Calculated properties

Task: estimate the HSE06 + spin-orbit coupling result for holes in monoclinic RbAuBr3 in C2/m.
Answer: (S²σ/τ)_max at room temperature subject to abs(S) ≥ 100 μV/K 13 ×10¹⁰ W/(m K² s)

Task: estimate the r²SCAN result for orthorhombic NdCrS3 in Pnma (at 600 K).
Answer: κL along a 1.7 W m⁻¹ K⁻¹, LTC along the b-axis 3.8 W m⁻¹ K⁻¹ and c-axis phonon thermal conductivity kph 1.9 W m⁻¹ K⁻¹

Task: estimate the r²SCAN result for tetragonal Ca2Pd4Ga3Si in P-4m2.
Answer: lightness (L*) 88, a* -2, CIE 1976 b* coordinate 10 and chroma (C*ab) 10

Q: What does r²SCAN give for tetragonal Hf2Cd in I4/mmm?
A: The modulus of rigidity (G) is 47.6 GPa, the Young's modulus E is 122 GPa, the transverse contraction ratio is 0.28, the mass per unit volume is 12 g cm⁻³, the K is 93.5 GPa and the elastic anisotropy (universal index) is 1.9.

Q: What does r2SCAN+rVV10 give for monoclinic Ba2Y3Te6 in C2/m?
A: The bulk modulus B0 is 38 GPa.

Task: estimate the HSE result for orthorhombic zinc diphosphide in Pna21.
Answer: calculated direct band gap 2.55 eV and calculated band-gap energy (incl. SOC) 2.16 eV
Measurements on ZnP2 (P43212) find a smallest direct gap of 2.46 eV (at an unstated temperature). Measurements on ZnP2 (black modification (type 2)) find a band gap of 1.6 eV (single crystal, 2 K, from C exciton series, E parallel to c).

Task: estimate the MACE-MPA-0 (machine-learned potential) result for CdSnGe2O6 in C2/c.
Answer: V/N 15 Å3/atom

Q: What does r²SCAN give for tetragonal CaNiRuSi2 in I-4m2?
A: The modulus of rigidity (G) is 82.4 GPa, the Young's modulus E is 202 GPa, the transverse contraction ratio is 0.23, the mass per unit volume is 5.35 g cm⁻³, the K is 122 GPa and the elastic anisotropy (universal index) is 0.22.

Task: estimate the r2SCAN+rVV10 result for triclinic C16H14N2O4 in P-1.
Answer: slope of Eg versus pressure -124 meV/GPa, calculated hydrostatic deformation potential of the gap (dE_g/dlnV) 1.74 eV, calculated direct band gap deformation potential ∂Eg,dir/∂ln V 1.74 eV and K 14.0 GPa

Q: What does PBE0 give for trigonal Al2PSb in P3m1 (at 1 GPa)?
A: The calculated band-gap energy is 1.6 eV.

Task: estimate the r²SCAN result for tetragonal CdPdAu6 in I4/mmm (at 6 GPa).
Answer: calculated band-gap energy 0.0 eV

Q: What does HSE give for the orthorhombic YAsTe(102) surface in Pnma (terminated by a half-occupied layer of As, with As beneath, from the bulk band edges)?
A: The valence band maximum below the vacuum level is 5.2 eV.

Q: What does r²SCAN give for trigonal Co19Ir5 in P-3m1?
A: The enthalpy of formation is 0.0 eV/atom.

Task: estimate the r²SCAN result for tetragonal CrPd6Te in P4/mmm.
Answer: magnetization M 0.0 μ_B/atom

Task: estimate the r2SCAN+rVV10 result for amorphous Zr59Y31Ta10 oxide (remark: a learned potential made the glass).
Answer: phonon heat capacity Cv(500 K) in the harmonic approximation 0.501 kJ/(kg K) and phonon heat capacity Cv(600 K) in the harmonic approximation 0.517 kJ/(kg K)

Task: estimate the r²SCAN result for monoclinic Y2W2C3 in C2/m.
Answer: yttrium electric field gradient (Vzz) -3.12 ×10²¹ V/m², electric field gradient asymmetry η at the yttrium nucleus 0.05, tungsten electric field gradient (Vzz) -43.9 ×10²¹ V/m² and electric field gradient asymmetry η at the tungsten nucleus 0.30

Task: estimate the r2SCAN0 result for monoclinic Ag2TiS3 in Cc.
Answer: V/N 23 Å3/atom

Q: What does r²SCAN give for orthorhombic Y3Ni in Pnma?
A: The enthalpy of formation is -0.2 eV/atom.

Q: What does r²SCAN give for orthorhombic Lu2Ni2In in Cmmm?
A: The magnetization M is 0.0 μ_B/atom.

Task: estimate the r²SCAN result for Pd2InGa2 in P-3m1.
Answer: stiffness coefficient c11 148 GPa, stiffness coefficient c12 70.5 GPa, stiffness coefficient c13 79.7 GPa, stiffness coefficient c33 233 GPa, stiffness coefficient c44 22.7 GPa and stiffness coefficient c14 0.1 GPa

Q: What does r2SCAN+U give for trigonal Ba2CuPtO6 in P-3m1?
A: The free-carrier plasma frequency is 1.53 eV, the square root of the mean-square Fermi velocity is 1.68 ×10⁵ m/s, the ρ·λ is 36.7 ×10⁻¹⁶ Ω m², the ħω_p,min is 0.87 eV, the plasma frequency along the direction where it is highest is 2.35 eV and the best-axis ρλ is 16.8 ×10⁻¹⁶ Ω m².

Q: What does r2SCAN+rVV10 give for monoclinic C8H6AgN3 in P21/c?
A: The intralayer electron effective mass is 2.4 m₀, the m*_DOS (electrons) is 2.0 m₀, the Nc at room temperature is 7.2e+19 cm⁻³, the energy separation between the two lowest conduction bands is 0.10 eV, the effective hole mass is 2.2 m₀ and the intralayer hole effective mass is 1.7 m₀.

Task: estimate the r2SCAN+rVV10 result for amorphous IGTO (Sn:In:Ga = 71:20:9) (remark: a learned potential made the glass).
Answer: phonon heat capacity Cv(500 K) in the harmonic approximation 0.444 kJ/(kg K) and phonon heat capacity Cv(600 K) in the harmonic approximation 0.459 kJ/(kg K)

Q: What does WC give for trigonal KNaPH in P3m1?
A: The enthalpy of formation is -0.4 eV/atom.